Computed values

1. Ba6Po5Se (C2/m): r2SCAN+rVV10 calculated minimum direct band gap with spin-orbit coupling 1.54 eV
2. Zn4MgSeTe4 (Imm2): r2SCAN (remark: without LO-TO splitting) highest Γ-point phonon frequency 305 cm-1
3. VAu (P4/mmm), +3% uniaxial strain along [001]: SevenNet-l3i5 (machine-learned potential) V/N 16 Å^3/atom
4. Ni4PdPt2 (R3m), no spin: HSE06 density of states N(E) averaged over approximately E_F ± 0.4 eV 0.926 states/eV per atom
5. Au2Ag6As (Immm): PET-OMAD-S (machine-learned potential) (remark: without LO-TO splitting) highest Γ-point phonon frequency 154 cm-1
6. Cu3POSe3 (Cm), F substitutional on Se (F_Se), site 2a at 1.0 0 0.36, in the growth that favours it most: r2SCAN with HSE06 band edges formation energy ΔE_f with the Fermi level at the center of the bandgap 1.38 eV
7. Pt3Fe (I4/mmm): r2SCAN V/N 15 Å^3/atom [measured: Pt3Fe (Pm-3m): volume = 14.42 Å³/atom (diffraction)]
8. Tb2CTe (P6_3/mmc): HSE06 V/N 23 Å^3/atom
9. Ag5InF8 (I-4): r2SCAN conduction-band effective mass 0.43 mₑ
10. NbTaLi2O6 (R3), Nb-on-Ta antisite (Nb_Ta): HSE06 (remark: further charges may be stable) E(0/−1) - E_VBM 4.63 eV, E_CBM - E(0/−1) 0.52 eV
11. MoNb4 (I4/m), +1% biaxial strain in the (001) plane, other dimensions held: HSE06 density of states N(E) averaged over approximately E_F ± 0.2 eV 0.942 states/eV per atom
12. AgLiTeCl6 (P-31c): r2SCAN+rVV10 V_zz at the Te nucleus 0.89 ×10²¹ V/m², EFG asymmetry parameter η at the Te site 0.00, V_zz at the Cl nucleus 16.9 ×10²¹ V/m², EFG asymmetry parameter η at the Cl site 0.42, magnitude of C_Q(Cl) 33.3 MHz, highest ν_NQR(Cl) 17.1 MHz
13. Rb3MgCl5 (I4/mcm): r2SCAN+rVV10 energy separation between the two highest valence bands 0.00 eV
14. Zn3In2Se6 (R3), +2.25% uniaxial strain along [11-20]: r2SCAN directionally averaged hole effective mass (harmonic mean) 0.376 mₑ, energy difference ΔE with respect to the unstrained lattice 2.267 meV per atom, axial stress under uniaxial loading (tensile positive) 1.304 GPa
15. Al4Au3Sr (P4/mmm): r2SCAN V/N 20 Å^3/atom
16. GaInCu2Te2Se2 (C2), mobile holes (h⁺): r2SCAN + SOC (remark: The undoped crystal's own electrons and holes change the coefficient by 10 μV/K or more up to 10¹⁹ per cm³ at 600 K and up to 10¹⁹ at 900 K, and the second set's often at heavier doping and lower temperature too. Those values, of which some even have their sign reversed, hang on the gap, and on giving electrons and holes the same relaxation time. r2SCAN usually makes a gap too narrow. HSE06 gives these bands a gap of 0.84 eV) maximum power factor divided by relaxation time at 300 K with a Seebeck coefficient magnitude of at least 100 μV/K 5.8 ×10¹⁰ W/(m K² s), maximum power factor divided by relaxation time at 600 K with a Seebeck coefficient magnitude of at least 100 μV/K 27 ×10¹⁰ W/(m K² s)